Pb5S6Sn (P-3m1, trigonal)
functional: GGA-PBEsol
atomic volume: 25.3 Å^3/atom

MgRh2Si (P4/mmm, tetragonal)
functional: optPBE-vdW
atomic volume: 14.1 Å^3/atom

Na2O (Fm-3m, cubic)
functional: r²SCAN
atomic volume: 13.7 Å^3/atom
experimental value: volume = 14.25 Å³/atom (diffraction)

CuSnY (P4/nmm, tetragonal)
functional: r²SCAN
atomic volume: 22.0 Å^3/atom

RuCoPbO6 (P312), at 4 GPa
functional: r²SCAN
atomic volume: 11.0 Å^3/atom

Cs2F7Li2Sr (C2/m, monoclinic)
functional: r²SCAN
atomic volume: 15.3 Å^3/atom

AlC2MoNb2 (P3m1, trigonal)
functional: PET-OMat-S (machine-learned potential)
atomic volume: 13.3 Å^3/atom

Zr2TiNiPd3As4 (Pm)
functional: r²SCAN
atomic volume: 17.3 Å^3/atom